DFT results

In2GaTeSe2 in Cm by r2SCAN+D3(BJ) → volume per atom 30 Å^3/atom
NaBaBi in P-62m, hole transport by HSE06 + spin-orbit coupling → thermopower S with 1e+18 carriers/cm³ at 300 K 341 μV K⁻¹, thermopower S with 1e+19 carriers/cm³ at 300 K 176 μV K⁻¹, thermopower S with 1e+20 carriers/cm³ at 300 K 79 μV K⁻¹, thermopower S with 1e+21 carriers/cm³ at 300 K 32 μV K⁻¹
R-3c Ti2O3(01-12) on P4/nmm WO3(001) by r2SCAN+rVV10 → shortest film–substrate distance 1.94 Å, interfacial dipole -2.99 eV
Ca2Bi2O5 in P-1, (010) facet, terminated by CaBi over BiO, from the bulk band edges by DFT-r2SCAN → surface EA 1.9 eV
WAs2 in C2/m by linear response in r2SCAN → electron-phonon coupling constant 0.55
RbSmO2 in R-3m, hole transport by DFT-HSE06 → peak relaxation-time-normalized power factor at 300 K 46 ×10¹⁰ W/(m K² s), peak relaxation-time-normalized power factor at 600 K 65 ×10¹⁰ W/(m K² s), peak relaxation-time-normalized power factor at 900 K 68 ×10¹⁰ W/(m K² s)
Cu4Zn2SiGeS8 in Pm by DFT-PBEsol → calculated smallest direct gap 0.792 eV
BeZn2Se3 in Imm2 by DFT-r2SCAN → lowest ω_opt(Γ) (< 0 if imaginary) 74.00 1/cm, average electronic part of the relative permittivity 6.117, n∞ (orientational average) 2.473; vs experiment: BeZn2Se3 (alloy, F-43m): refractive index = 2.4187 (ellipsometry in the visible)